Computed values

crystal, space group, case, theory, remark, result, observed
ZrNbC2, R-3m, -, linear response in PBEsol, -, electron-phonon interaction constant λ 0.54, -
Pt3S4O2, R3, -, rVV10, -, hole effective mass (harmonic mean over directions) 0.853 m_e; polycrystalline shear modulus in the Voigt-Reuss-Hill approximation 38.29 GPa; E_VRH 94.78 GPa; highest Gamma-point phonon wavenumber of the calculated cell 403.4 cm^-1; enthalpy of mixing ΔH_mix from the P-3m1 end members PtO2 and PtS2 48.11 meV/atom; Poisson's ratio (Voigt–Reuss–Hill average) 0.238, -
MgSe (magnesium selenide), P-62m, -, DFT (r2SCAN), -, volumetric mass density 3.21 g cm⁻³; cohesive energy 3.29 eV per atom, MgSe (cubic): density = 4.2 g/cm³; MgSe (phase not stated): cohesive energy = 662 kJ/mol (heats of formation)
KHgNbBr6, P-31c, -, r2SCAN+rVV10, -, average QTAIM atomic volume of K 23.0 Å^3; average QTAIM atomic volume of Hg 38.9 Å^3; average QTAIM atomic volume of Nb 12.4 Å^3; average QTAIM atomic volume of Br 38.6 Å^3, -
La-Mg-Rh compound La2Mg3Rh2, C2/m, -, DFT (r2SCAN), -, σ_abs/V for a small spherical nanoparticle in water at λ = 400–700 nm 17 μm²/μm³; σ_abs/V for a small spherical nanoparticle in water at λ = 700–1350 nm 5.8 μm²/μm³, -
PbLa2Nb2O9 (lead lanthanum niobium oxide), I4/mmm, -, DFT (r2SCAN), -, electron band mass 0.47 m_e, -
Na2SrBr4 (sodium strontium bromide), Imma, -, r2SCAN+SOC, -, valence-band spin-splitting energy 0.00 meV; valence-band spin-splitting strength αv 0.00 eV Å; spin splitting of the conduction band 0.00 meV; conduction-band spin-splitting constant α 0.00 eV Å, -
AlB3C3, Pnma, -, hybrid DFT (HSE06), -, computed band-gap energy 1.87 eV, -
CsRbCa2As2 (cesium rubidium calcium arsenide), P4mm, -, TASK, -, electron band mass 0.81 m_e, -
Be2Si2As3P, C2, "point defect C_P, in the growth limit that most favours this defect", r2SCAN with HSE06 band edges, -, defect formation energy at mid-gap 1.46 eV, -
Sr4SbPO, I4mm, -, r2SCAN+SOC, -, "thermopower S (undoped, T = 900 K) -313 uV/K", -
BeZn3Te4 (beryllium zinc telluride), R3m, sheared by +2.25% between the [1-100] and [0001] axes, DFT (r2SCAN), -, computed band-gap energy 2.10 eV, -
InAl2GaP3Sb, Imm2, -, PBEsol+D3(BJ), doubtful: it includes the strain energy of another functional's geometry, configurational energy (Pm ordering taken as zero) -1.120 meV/atom, -
CuCeOS, P4/nmm, -, DFT (r2SCAN), -, electron effective mass in the ab plane 0.86 m_e; electron m* (∥ c) 28 m_e, -
SrNb2O4 (strontium niobium oxide), Pbcm, -, GW (G0W0@r2SCAN), -, computed minimum direct band gap 2.18 eV; spectral weight of the quasiparticle peak at the VBM 0.75; quasiparticle renormalization factor Z at the CBM 0.79; bandgap calculated with spin–orbit coupling (SOC) 1.85 eV; computed lowest direct bandgap including spin-orbit interaction 2.18 eV, -
La2Ni3PdSi4 (lanthanum nickel palladium silicide), P-4m2, -, DFT (r2SCAN), -, real dielectric function ε1(633 nm) 0.50; imaginary part of the dielectric function at 633 nm 13, -
chalcopyrite magnesium silicon phosphide, -, -, r2SCANh, -, V/N 20.8 Å3/atom, volume = 20.65 Å³/atom (diffraction)
tetragonal CuPN2(101)/tetragonal Cu2CdSiTe4(001) junction, -, -, r2SCAN+rVV10, -, work of separation (WoS) 1.27 J/m2; minimum interfacial distance 1.93 Å; interface dipole Δ 0.48 eV, -
Ba2Zn4In3Sn, P-4m2, -, DFT (r2SCAN), -, ε2 at 0.5 eV excluding the intraband (Drude) term 55; ε2 at 0.75 eV excluding the intraband (Drude) term 30; ε2 at 1 eV excluding the intraband (Drude) term 19; ε2 at 1.25 eV excluding the intraband (Drude) term 17; ε2 at 1.5 eV excluding the intraband (Drude) term 22; ε2 at 2 eV excluding the intraband (Drude) term 18, -
Sr2FeAuP2 (strontium iron gold phosphide), P-6m2, -, PBEsol+SOC, not the ground state, N(E) within ~0.2 eV of EF 0.788 states/eV per atom; maximum site-projected spin moment 2.230 Bohr magnetons; largest orbital moment magnitude on any atom 0.086 Bohr magnetons, -
MgAs4, P41212, -, HSEsol, -, computed band-gap energy 1.40 eV, -
NiGeB2O6, R-3, temp. 600 K, r2SCAN+U, -, median mean free path (MFP) of heat-conducting phonons 23 nm; median group speed of heat-conducting phonon modes 4.6 km s⁻¹; κ-weighted median phonon relaxation time 5.1 ps, -
chalcostibite copper antimony disulfide, Pnma, "point defect Va_Cu, in the growth limit that most favours this defect", r2SCAN+rVV10 with HSE06 band edges, further charges may be stable, defect formation energy at mid-gap 0.18 eV, -
BeCdSn2As4 (beryllium cadmium tin arsenide), I-42m, mobile electrons, r2SCAN+SOC, "The undoped crystal's own electrons and holes change the coefficient by 10 μV/K or more up to 10¹⁸ per cm³ at 600 K and up to 10¹⁹ at 900 K, and the second set's often at heavier doping and lower temperature too. Those values hang on the gap, and on giving electrons and holes the same relaxation time. r2SCAN usually makes a gap too narrow. HSE06 gives these bands a gap of 0.60 eV", peak thermoelectric power factor per relaxation time at 300 K 3.9 ×10¹⁰ W/(m K² s); peak thermoelectric power factor per relaxation time at 600 K 11 ×10¹⁰ W/(m K² s); peak thermoelectric power factor per relaxation time at 900 K 21 ×10¹⁰ W/(m K² s), -